Simulation summary

Compound; Space group; System; Theory; Remark; Result; observed
Be contact to InGaAs2 (110); -; -; r2SCAN with HSE06 band edges; "this method failed a lab check: a barrier's change between two contacts on one III–V crystal; this method failed a lab check: a barrier's change between two nitrides or other such compounds on Si or Ge"; "φBn -0.323 eV; φBp 0.841 eV"; -
BiMg2SbSr; P3m1; -; r2SCAN shifted to the HSE06 gap with spin–orbit coupling; -; "theoretical absorption edge offset above Eg 0.43 eV; direct absorption edge (α = 10 μm⁻¹) 2.08 eV; direct optical absorption coefficient α at λ = 589 nm 11 per μm; ideal solar cell efficiency η (thickness L = 0.5 μm, direct absorption) 19.2 %"; -
AgAs2NbO8; P-3m1; -; DFT-HSE06; -; theoretical VBM–CBM gap 3.89 eV; -
Pd2Sc7SeTe; Imm2; -; DFT-r2SCAN; -; "real part ε1 of the complex permittivity for 633 nm light -1.1; imaginary relative permittivity (2nk) at 633 nm 11"; -
AlGaIn2Ni12; I4/mmm; -2.4% equibiaxial strain in (001); DFT-PBEsol; -; relative change in the (001) interplanar spacing 3.192 %; -
AuS4Zr2; Fd-3m; -; DFT-r2SCAN; -; "Drude plasma frequency 2.88 eV; vF,rms 3.79 ×10⁵ m/s; ρ0 × λ 23.6 ×10⁻¹⁶ Ω m²"; -
CeCs2Cu2Se4; C2/m; -; r2SCAN with spin–orbit coupling; -; "valence-band spin splitting 0.00 meV; VB spin-splitting coefficient α 0.00 eV Å; spin splitting of the conduction band 0.00 meV; conduction-band spin-splitting coefficient α 0.00 eV Å"; -
Tl3CrPu2Se6; C2/m; -; r2SCAN+rVV10; -; "number of 6s electrons per thallium atom in filled states 1.9; mean energy of the filled thallium 6s states measured from the valence band edge -5.14 eV; number of 6p electrons per thallium atom in filled states 0.9; number of 3d electrons per chromium atom in filled states 4.7; mean energy of the filled chromium 3d states measured from the valence band edge -2.59 eV; number of 6d electrons per plutonium atom in filled states 2.0"; -
As2BaOTi2; P4/mmm; -; DFT-r2SCAN; -; "theoretical density 5.48 g/cm3; energy relative to competing phases -35 meV per atom; cohesive energy 5.15 eV atom⁻¹; density of states at the Fermi level 0.12 per eV per atom"; -
BIrRh2Sc; P4/mmm; -; DFT-r2SCAN; -; B-site field-gradient asymmetry parameter 0.00; -
Ba3Sr2Ag2; C2/m; -; DFT-r2SCAN; -; "second-order elastic constant C11 22.5 GPa; second-order elastic constant C12 11.4 GPa; second-order elastic constant C13 5.0 GPa; second-order elastic constant C22 28.2 GPa; second-order elastic constant C23 10.3 GPa; second-order elastic constant C33 18.6 GPa"; -
monazite-type CrLaO4; -; -; r2SCAN+U; -; "elastic shear modulus 43.6 GPa; elastic modulus (E) 115 GPa; Poisson coefficient 0.32; theoretical density 5.14 g/cm3; K 105 GPa; AU 0.88"; -
amorphous SiO2; -; silicon-site antimony, mean of the individual site values; DFT-HSE06; "this method missed its lab check; a learned potential made the glass; HSE06 spreads holes too much in silica"; "vertical (Franck–Condon) +1 → 0 transition level above the VBM 4.91 eV; vertical (Franck–Condon) +1 → 0 transition level below the CBM 2.59 eV; vertical (Franck–Condon) 0 → +1 transition level above the VBM 0.82 eV; vertical (Franck–Condon) 0 → +1 transition level below the CBM 6.68 eV; vertical (Franck–Condon) 0 → -1 transition level above the VBM 5.23 eV; vertical (Franck–Condon) 0 → -1 transition level below the CBM 2.27 eV"; -
KLaTeSe; R3m; -; r2SCAN+rVV10; -; CBM effective mass 0.63 m_0; -
Au3F2H4K3; Cm; -; DFT-r2SCAN; -; "lowest Γ-point phonon frequency excluding acoustic modes (imaginary reported as negative) 13.61 cm^-1; ⟨ε∞⟩ 3.051; mean long-wavelength refractive index 1.747"; -
Ca3HfZr2N6; C2/m; electrons; r2SCAN with spin–orbit coupling; The undoped crystal's own electrons and holes change the coefficient by 10 μV/K or more up to 10¹⁸ per cm³ at 900 K, and the second set's often at heavier doping and lower temperature too. Those values hang on the gap, and on giving electrons and holes the same relaxation time. r2SCAN usually makes a gap too narrow. HSE06 gives these bands a gap of 1.38 eV; "S (300 K, doping 1e+18 cm⁻³) -472 μV K⁻¹; S (300 K, doping 1e+19 cm⁻³) -277 μV K⁻¹; S (300 K, doping 1e+20 cm⁻³) -109 μV K⁻¹; S (300 K, doping 1e+21 cm⁻³) -28 μV K⁻¹"; -
ScInTe2; R-3m; -; r2SCAN+rVV10; -; "second-order elastic constant C11 69.4 GPa; second-order elastic constant C12 18.2 GPa; second-order elastic constant C13 23.6 GPa; second-order elastic constant C33 60.1 GPa; second-order elastic constant C44 33.1 GPa; second-order elastic constant C14 13.7 GPa"; -
wurtzite OZn; P63mc; hydrogen interstitial paired with zinc-site silver; DFT-r2SCAN; -; donor level (+/0) above Ev -0.02 eV; -
HgK2S2; Pbcm; -; DFT-HSE06; -; theoretical VBM–CBM gap 3.20 eV; -
Al3BaCo2Ga6; P6/mmm; -; DFT-r2SCAN; -; "EFG Vzz (Al) -6.20 ×10²¹ V/m²; Al-site field-gradient asymmetry parameter 0.30; absolute value of the nuclear quadrupole coupling constant of aluminum 22.0 MHz; highest ν_NQR(Al) 6.49 MHz"; -
NaNbO6Sr3; R-3c; -; DFT-r2SCAN; -; "rms vibrational amplitude of sodium in the c direction at 298 K 0.077 Å; Na RMS displacement ⊥ c at 298 K 0.111 Å; rms vibrational amplitude of strontium in the c direction at 298 K 0.078 Å; Sr RMS displacement ⊥ c at 298 K 0.080 Å; rms vibrational amplitude of niobium in the c direction at 298 K 0.063 Å; Nb RMS displacement ⊥ c at 298 K 0.062 Å"; -
SrInClBr2; P21/m; -; r2SCAN+SOC; -; cell volume per atom 34.5 Å3/atom; -
Mn2Nb6Ti; C2/m; -; DFT-r2SCAN; -; magnetization M 0.00 μ_B/atom; -
ScSe; F-43m; -; DFT-r2SCAN; -; cell volume per atom 27.3 Å3/atom; ScSe (Fm-3m): volume 20.09 Å³/atom (diffraction)
BaGaInS4; P4/nbm; -; r2SCAN+rVV10; -; cell volume per atom 26.2 Å3/atom; -
LaO6Ra2W; R-3m; -; r2SCAN+U; -; magnetization M 0.00 μ_B/atom; -
Ca2Pt2In3Ga; Cm; -; DFT-r2SCAN; -; second-order elastic constant C46 1.1 GPa; -
tetragonal O4PY; -; -; DFT-r2SCAN; -; "theoretical density 4.25 g/cm3; energy relative to competing phases -193 meV per atom; cohesive energy 6.45 eV atom⁻¹"; density 4.307 g/cm³ (xenotime (zircon type), 299 K, X-ray diffraction)
AgBSe2; Cc; -; DFT-PBEsol; -; "lowest Γ-point phonon frequency excluding acoustic modes (imaginary reported as negative) 29.66 cm^-1; ⟨ε∞⟩ 8.177; mean long-wavelength refractive index 2.860"; -
AgPd2Te2; C2/m; -; DFT-r2SCAN; -; "CIE L* 74; redness (a*) 11; colour coordinate b* 18; chroma C* 21"; -
Rb3VO(CO3)(O2)2; Cm; -; DFT-r2SCAN; -; "rms displacement of C along the a axis at 298 K 0.121 Å; √⟨u_b²⟩ of C at 298 K 0.127 Å; rms vibrational amplitude of carbon in the c direction at 298 K 0.125 Å; rms displacement of O along the a axis at 298 K 0.148 Å; √⟨u_b²⟩ of O at 298 K 0.154 Å; rms vibrational amplitude of oxygen in the c direction at 298 K 0.144 Å"; -
BaNdO6V2; P4/mmm; double counting: following, bands: r2scan, kelvin: 600; r2SCAN+DMFT at 600 K; 4f levels left out; magnetic-ion PDOS normalized to the total DOS at the poorer DMFT gap edge (0 when the gap is absent or determined by a wide band) 0.00 %; -